Simulation summary

TeO2 [P41212, #92], wavelength: 193
functional: HSE06 with independent particles, at long wavelengths
n(0) (HSE06, IPA): 1.93
static-limit birefringence Δn(0) at the HSE06 independent-particle level: 0.136
lab value: refractive index = 2.204 (for light of 1,060 nm polarised in the basal plane); TeO2 (tellurite, Pbca): size of the birefringence = 0.35 (single crystal, at 671 nm)